DFT results

Ga1 In1 O5 Zn2 (11-20) (P63/mmc) (Ga1 In1 O5 Zn2 termination above Ga1 In1 O5 Zn2, from the bulk band edges) was studied in HSE06 hybrid DFT, where its surface ionization energy equals 7.08 eV. wolframite-type ZnMoO4 (111) (O termination above O, from the bulk band edges) was studied in r2SCAN meta-GGA, where its surface ionization energy equals 7.85 eV. O20 Sn7 Ti3 (010) (Cmmm) (5 O termination above Ti3Sn7O10, from the bulk band edges) was studied in r2SCAN meta-GGA, where its surface ionization energy equals 7.80 eV. Within HSE06 hybrid DFT, Ag2 Ge1 Hg1 S4 (112) (I-42m) (3 S termination above Ag2HgGe, from the bulk band edges) is found to have a surface ionization energy of 6.51 eV. Within HSE06 hybrid DFT, Er1 O8 P2 Rb3 (10-10) (P-3m1) (Rb (out of RbPO) termination above O, PO (out of RbPO) and 2 O, from the bulk band edges) (remark: 4f levels left out) is found to have a surface ionization energy of 5.72 eV. B2 Ge1 Mn1 O6 (10-14) (R-3) (O termination above O and B, from the bulk band edges) was studied in r2SCAN+U, where its surface ionization energy equals 7.12 eV. double perovskite Ba2NiMoO6 (100) (Fm-3m) (NiMoO4 termination above O, from the bulk band edges) was studied in r2SCAN+U, where its surface ionization energy equals 6.94 eV. Within r2SCAN+rVV10, the (11-1) surface of C10H8CoN2S2 (C2/c) (ending in H (out of CoH) over C, N, H (out of CH), C, half a plane of C, H, C (out of CH), C, C4H4S2, CN, H, Co (out of CoH) and CoH, from the bulk band edges) is found to have a surface ionization energy of 5.82 eV. Within r2SCAN+U, Cr8 O48 Sc1 Te8 Y7 (0001) (P-1) is found to have a surface ionization energy of 6.18 eV. The (10-10) surface of Ba3Ga2ZrO8 (P-3m1) (ending in BaGaO2 over 2 O, from the bulk band edges) was studied in HSE06 hybrid DFT, where its surface ionization energy equals 5.54 eV. Within r2SCAN meta-GGA, Bi1 Cu1 O3 (001) (P21/c) (film thickness 12.6 Å) is found to have a surface ionization energy of 5.61 eV. Within r2SCAN meta-GGA, beta-Mg2P2O7 (11-1) (half a plane of O termination above half a plane of O and P, from the bulk band edges) is found to have a surface ionization energy of 9.26 eV. The (110) surface of zinc-blende GaP (F-43m) (ending in GaP over GaP, from the bulk band edges) was studied in r2SCAN meta-GGA, where its surface ionization energy equals 5.51 eV. When the (110) surface of GaP (F-43m) is measured, the surface ionisation energy is 5.95 eV ((110) face). Within r2SCAN+rVV10, Pr1 Rb1 S3 Zn1 (010) (Cmcm) (remark: 4f levels left out) is found to have a surface ionization energy of 3.80 eV. Cu3 S3 Te1 V1 (11-20) (R3m) (Cu termination above S, from the bulk band edges) was studied in r2SCAN meta-GGA, where its surface ionization energy equals 4.59 eV. Within r2SCAN meta-GGA, Mn1 Rb2 Te2 (010) (Ibam) is found to have a surface ionization energy of 3.65 eV. Cr1 Fe1 Mg1 O4 (110) (Imma) (half a plane of Mg termination above 2 O, from the bulk band edges) was studied in r2SCAN+U, where its surface ionization energy equals 4.93 eV. Ca2 O8 Sn3 (001) (C2/m) (Ca termination above 2 O, from the bulk band edges) was studied in r2SCAN meta-GGA, where its surface ionization energy equals 5.92 eV. beta-Y2Si2O7 (110) was studied in r2SCAN meta-GGA, where its surface ionization energy equals 6.51 eV. Within HSE06 hybrid DFT, Ba3 In4 O9 (01-12) (R32) (BaO termination above O, from the bulk band edges) is found to have a surface ionization energy of 4.94 eV. Within r2SCAN meta-GGA, Ba1 O4 Sn3 (21-30) (P-62c) (Sn (out of Sn2O2) termination above Sn, 2 O, Sn (out of BaSnO), 2 O, 2 Sn (out of Sn2O2), Sn and BaO, from the bulk band edges) is found to have a surface ionization energy of 5.06 eV. Within r2SCAN+U, F6 Mo1 Sr1 (0001) (R-3) (3 F termination above Mo, from the bulk band edges) is found to have a surface ionization energy of 7.79 eV. The (100) surface of FeGa3 (P42/mnm) (ending in FeGa2 over FeGa2, from the bulk band edges) was studied in HSE06 hybrid DFT, where its surface ionization energy equals 4.82 eV. Within r2SCAN+rVV10, P1 S2 Sc1 Se2 (010) (P-1) (Se termination above S, from the bulk band edges) is found to have a surface ionization energy of 6.52 eV.